Simulation summary

Within DFT (r2SCAN), KH2PO2 [C2/c] is found to have a total (electronic + ionic) dielectric constant of 4.4. AgGa14Al [P4/mmm] was studied in DFT (r2SCAN), where its second-order elastic constant C11 equals 75.6 GPa, its second-order elastic constant C12 equals 53.8 GPa, its second-order elastic constant C13 equals 58.7 GPa, its second-order elastic constant C33 equals 69.7 GPa, its second-order elastic constant C44 equals 5.1 GPa and its second-order elastic constant C66 equals 8.5 GPa. A (103) slab of chalcopyrite CdSnSb2 was studied in DFT (r2SCAN), where its specific surface energy equals 0.51 J/m^2. Within r2SCAN shifted to the HSE06 gap, Li2O [Pnma] is found to have a refractive index n (λ → ∞) of 1.65, an electronic contribution to the dielectric constant of 2.72, a refractive index at a wavelength of 589 nm of 1.66, a birefringence Δn at long wavelengths of 0.012, a Δn(589 nm) of 0.013 and an Abbe no. of 57. Measurements on Li2O (Fm-3m) find a refractive index of 1.644 (at 589 nm, handbook value) and an electronic permittivity of 2.68 (infrared reflectivity). Ba3Ga8 [Immm] was studied in DFT (r2SCAN) (remark: metallic, and in good metals electrons carry most of the heat), where its bulk-to-shear modulus ratio equals 1.43, its speed of longitudinal sound waves equals 3.91 km s⁻¹, its transverse speed of sound equals 2.36 km s⁻¹, its average sound speed v_avg equals 2.60 km s⁻¹, its T_Debye equals 262 K and its minimum phonon thermal conductivity equals 0.55 W/mK. A (100) slab of Lu2Si2O7 [P43212] (O (out of LuSiO2) termination above a half-occupied layer of O, a half-occupied layer of O and LuSiO) was studied in DFT (r2SCAN), where its theoretical surface band gap equals 2.26 eV. Within hybrid DFT (HSE06), a Hf vacancy (V_Hf) in ordered Hf0.75Zr0.25O2 [P1] (on the 1a site, fractional coordinates 0, 0.5, 0.44) is found to have a donor level (0/1+) above Ev of 1.33 eV, a donor level (0/1+) below Ec of 4.45 eV, an acceptor level (1-/0) above Ev of 1.50 eV, an acceptor level (1-/0) below Ec of 4.28 eV, a double acceptor level (2-/1-) above Ev of 1.73 eV and a double acceptor level (2-/1-) below Ec of 4.05 eV. Within r2SCAN+rVV10, the (110) surface of In2ZrF6 [C2/m] (ending in In over F, from the bulk band edges) is found to have a surface ionisation energy of 5.57 eV. Within r2SCAN + SOC, BaP8 [P-1] (remark: The undoped crystal's own electrons and holes change the coefficient by 10 μV/K or more up to 10¹⁸ per cm³ at 900 K, and the second set's often at heavier doping and lower temperature too. Those values hang on the gap, and on giving electrons and holes the same relaxation time. r2SCAN usually makes a gap too narrow. HSE06 gives these bands a gap of 1.44 eV) is found to have a thermoelectric power of the undoped crystal at 600 K with density-of-states scattering of -232 uV/K and a thermoelectric power of the undoped crystal at 900 K with density-of-states scattering of -115 uV/K. YTiRuO6 [P1] was studied in DFT (r2SCAN), where its bulk modulus B equals 138 GPa. Within r2SCAN, against HSE06's band edges, an As-on-Se substitution (As_Se) in ordered ZnSe0.875S0.125 [F-43m] is found to have a deepest defect transition level, from the nearer of the VBM and CBM of 0.76 eV and a dopant acceptor ionisation energy from the valence-band edge of 0.76 eV. AlMo3O6 [R-3] was studied in r2SCAN+U, where its max. atomic moment equals 1.73 Bohr magnetons, its saturation magnetic polarisation Js equals 0.00 T and its min(E_non-FM) − EFM equals -317 meV per magnetic atom.